DFT results

r2SCAN meta-GGA predicts that Sr$_2$PdAu$_4$Ga$_3$ in P$\bar{4}$m2, No. 115 has a volume of 21 Å³ per atom.

r2SCAN meta-GGA predicts that Ca$_2$NI in P6$_3$/mmc, No. 194 has a volume of 23 Å³ per atom.

DFT (PBEsol) gives ordered Ga$_{0.25}$Al$_{0.75}$N in Cm, No. 8 (-0.5% biaxial strain in the (001) plane) a volume of 11 Å³ per atom.

HSEsol gives MoMn$_2$Al$_5$ in I4/mmm, No. 139 (remark: doubtful) a volume of 14 Å³ per atom.

mBEEF gives ordered In$_{0.5}$Al$_{0.5}$P in P3m1, No. 156 (at 4 GPa) a volume of 22 Å³ per atom.

r²SCAN+SOC gives cubic ZrAl$_3$ (at 3 GPa) a volume of 17 Å³ per atom. Experimentally, ZrAl3 (I4/mmm) at ambient pressure has a volume of 17.26 Å³/atom (diffraction).

r2SCAN meta-GGA predicts that SrPb(OH)$_2$Br$_2$ in Cm, No. 8 has a volume of 20 Å³ per atom.

HSE06+D3 predicts that Bi$_3$ScS$_6$ in R$\bar{3}$, No. 148 has a volume of 25 Å³ per atom.

PET-MAD-S 1.6 (machine-learned potential) predicts that Rb$_4$BiAsSb$_4$ in Fmm2, No. 42 (remark: doubtful: it relaxed to a cell whose proportions differ from the given one's by over 8%) has a volume of 44 Å³ per atom.

DFT (PBEsol) predicts that YScAlN$_3$ in P3m1, No. 156 (-1% uniaxial strain along [0001]) has a volume of 11 Å³ per atom.

HSE06 hybrid DFT predicts that Ba4Mo3O10 in Cmce (no spin) has a volume of 15 Å³ per atom.

HSE06+D3 predicts that AsSI in P2$_1$/m, No. 11 has a volume of 30 Å³ per atom.

HSE03 gives half-Heusler CuMgBi (at 3 GPa) a volume of 21 Å³ per atom.

PET-OMAD-S+D3(BJ) (machine-learned potential) gives C$_{34}$H$_{44}$ in P$\bar{1}$, No. 2 (remark: doubtful: the cell isn't fully relaxed) a volume of 8 Å³ per atom. In experiments on it, the volume is 8.63 Å³/atom (223 K, diffraction).

r²SCAN+U+rVV10 predicts that MnFeCl$_4$ in C2/m, No. 12 has a volume of 22 Å³ per atom.

PET-OMat-S (machine-learned potential) predicts that C11b Cr$_2$Al (+1% uniaxial strain along [001]) has a volume of 13 Å³ per atom.

r²SCAN+rVV10 predicts that RuO$_4$ in C2/c, No. 15 (+1% biaxial strain in the (001) plane) has a volume of 14 Å³ per atom.

DFT (PBEsol) predicts that Hg2Zn5S5Se2 in R3m has a volume of 22 Å³ per atom.

r2SCAN meta-GGA predicts that TiTa$_2$Pd in P4mm, No. 99 has a volume of 17 Å³ per atom.

DFT (PBEsol) predicts that tetragonal PbTiO$_3$ has a volume of 13 Å³ per atom. Measurements on it find a volume of 12.66 Å³/atom (90 K, diffraction).

r2SCAN meta-GGA gives TaN in P$\bar{6}$m2, No. 187 a volume of 11 Å³ per atom. Experiment gives TaN (P6/mmm) a volume of 11.28 Å³/atom (diffraction).

r2SCAN meta-GGA predicts that NaCoIO$_6$ in P312, No. 149 has a volume of 12 Å³ per atom.

r²SCAN+rVV10 gives C19H12ClN5O2S in P-1 a volume of 10 Å³ per atom.

SevenNet-0 (machine-learned potential) gives KAgGa$_2$S$_4$ in I$\bar{4}$2m, No. 121 a volume of 25 Å³ per atom.

HSE06 hybrid DFT gives NaGa$_3$N$_3$H in R3m, No. 160 a volume of 12 Å³ per atom.

r2SCAN meta-GGA gives Y$_2$Zn$_{17}$ in R$\bar{3}$m, No. 166 a volume of 15 Å³ per atom. In experiments on it, the volume is 16.07 Å³/atom (diffraction).

DFT (PBEsol) gives Zn2Mg2SeTe3 in R3m (+1% uniaxial strain along [11-20]) a volume of 29 Å³ per atom.

DFT (PBEsol) predicts that CaC$_2$ in I4/mmm, No. 139 has a volume of 15 Å³ per atom. Experiment gives CaC2 (P-1) a volume of 16.32 Å³/atom (diffraction).

r²SCAN+rVV10 predicts that C$_{16}$H$_{20}$N$_{10}$O$_8$Zn in P$\bar{1}$, No. 2 has a volume of 10 Å³ per atom.

r2SCAN meta-GGA predicts that UPt8 in I4/mmm has a volume of 16 Å³ per atom.

PET-MAD-S 1.6 (machine-learned potential) gives TiSi2-type TiGe$_2$ (-1.5% uniaxial strain along [010]) a volume of 16 Å³ per atom. Experiment gives unstrained TiGe2 (Fddd) a volume of 15.97 Å³/atom (diffraction).

r2SCAN meta-GGA predicts that Ba4ScRe2O12 in R-3m has a volume of 14 Å³ per atom.